{"formula": "Cs2PdC2 (P-3m1, 5 atoms per cell, diffraction)", "source": "experimental", "volume of the unit cell [Å³]": 145.1}
{"formula": "Er (hcp, P63/mmc, 2 atoms per cell, 298 K)", "source": "experimental", "volume of the unit cell [Å³]": 61.29}
{"formula": "NaNd2IrO6 (P21/c, 20 atoms per cell, diffraction)", "source": "experimental", "volume of the unit cell [Å³]": 258}
{"formula": "AlAs (sphalerite, F-43m, Z = 4, 300 K)", "source": "experimental", "volume of the unit cell [Å³]": 182}
{"formula": "YbAl10Os2 (Cmcm, Z = 4, 293 K, diffraction)", "source": "experimental", "volume of the unit cell [Å³]": 844.6}
{"formula": "C6H5O (P-1, Z = 4, 298 K, diffraction)", "source": "experimental", "volume of the unit cell [Å³]": 439.8}
{"formula": "C9H11AlO2Se (P-1, 48 atoms per cell, 163 K, diffraction)", "source": "experimental", "volume of the unit cell [Å³]": 546.7}
{"formula": "Ag3Sb (Pmmn, Z = 2, diffraction)", "source": "experimental", "volume of the unit cell [Å³]": 152.2}